{"compound": "CrB-type VB", "method": "r²SCAN", "G-modulus [GPa]": 247, "Young's modulus E [GPa]": 577, "Poisson ratio": 0.17, "theoretical density [g/cc]": 5.72, "bulk modulus under hydrostatic loading [GPa]": 288, "universal anisotropic index": 0.13, "measured": "density 5.62 g/cm³ (X-ray density)"}
{"compound": "YAB (YAl3(BO3)4)", "space_group": "R32", "method": "HSE06", "theoretical lowest direct bandgap [eV]": 7.44, "measured": "optical gap 7.5 eV (ultraviolet transmission cutoff)"}
{"compound": "TaIr2Pd", "space_group": "P4/mmm", "method": "r²SCAN", "spectral position of the reflectivity minimum [nm]": 700, "reflectance at the dip [%]": 53}
{"compound": "trigonal CsNaTcI6", "space_group": "P312", "method": "r2SCAN+rVV10", "effective mass of electrons [m0]": 6.50}
{"compound": "CaCl2·4H2O", "space_group": "P21/c", "method": "r2SCAN+rVV10", "mean Bader charge on calcium atoms [e]": 1.66, "mean Bader charge on oxygen atoms [e]": -1.26, "mean Bader charge on hydrogen atoms [e]": 0.61, "mean Bader charge on chlorine atoms [e]": -0.77}
{"compound": "non-crystalline O-Si (33.3 at.% Si, balance O)", "system": "gold interstitial", "method": "HSE06", "remark": "this method missed its lab check; a learned potential made the glass; HSE06 spreads holes too much in silica", "SD of vertical charge transition level from E_VBM across defect sites (q: +2 → +1) [eV]": 0.45, "SD of vertical charge transition level from E_VBM across defect sites (q: +1 → 0) [eV]": 0.66, "SD of vertical charge transition level from E_VBM across defect sites (q: 0 → +1) [eV]": 0.38, "SD of vertical charge transition level from E_VBM across defect sites (q: 0 → -1) [eV]": 0.16, "SD of vertical charge transition level from E_VBM across defect sites (q: -1 → 0) [eV]": 0.78}
{"compound": "tetragonal NaInPb", "space_group": "P4/nmm", "method": "r²SCAN", "theoretical fundamental gap including spin–orbit effects [eV]": 0.00}
{"compound": "monoclinic Rb3UNp2Se6", "space_group": "C2/m", "method": "r2SCAN+rVV10 shifted to the HSE06 gap", "theoretical E_onset − Eg [eV]": 0.17, "photon energy at which the direct absorption coefficient reaches 10 μm⁻¹ [eV]": 1.44, "direct absorption coefficient at 589 nm [per μm]": 11, "ideal solar cell efficiency for a 0.5 μm thick absorber with direct absorption only [%]": 25.1}
{"compound": "tetragonal Zr3Ni4Sb2As2", "space_group": "I-42m", "system": "temperature: 600 K", "method": "r²SCAN", "frequency below which phonons contribute 50% of κL [cm⁻¹]": 62, "frequency below which phonons contribute 90% of κL [cm⁻¹]": 157}
{"compound": "monoclinic benzene (C6H6)", "system": "(001) biaxial strain, ε = -3%", "method": "HSE06+BSE", "exciton binding energy (lowest direct state) [eV]": 2.184, "n_BSE(589 nm)": 1.905}
{"compound": "orthorhombic La5Y3O12", "space_group": "I212121", "system": "temperature: 300 K", "method": "r²SCAN", "frequency below which phonons contribute 50% of κL [cm⁻¹]": 42, "frequency below which phonons contribute 90% of κL [cm⁻¹]": 97}
{"compound": "tetragonal Ag2ZnO4", "space_group": "I41/a", "method": "r²SCAN", "mh* (ab plane) [m0]": 2.0, "m*h,∥c [m0]": 10}
{"compound": "Ca3AgIn3", "space_group": "C2/m", "method": "r²SCAN", "volume per atom [Å^3/atom]": 28.1}
{"compound": "hexagonal Sc2InN", "space_group": "P63/mmc", "method": "r²SCAN", "mean Bader charge on scandium atoms [e]": 1.59, "mean Bader charge on indium atoms [e]": -1.15, "mean Bader charge on nitrogen atoms [e]": -2.03}
{"compound": "tetragonal HfZrTa2Ge2", "space_group": "I4mm", "method": "r2SCAN+SOC", "volume per atom [Å^3/atom]": 18.4}
{"compound": "trigonal SrMgPd2Ga2", "space_group": "P-3m1", "method": "r²SCAN", "stiffness matrix element C11 [GPa]": 143, "stiffness matrix element C12 [GPa]": 62.0, "stiffness matrix element C13 [GPa]": 38.2, "stiffness matrix element C33 [GPa]": 89.5, "stiffness matrix element C44 [GPa]": 22.2, "stiffness matrix element C14 [GPa]": 9.9}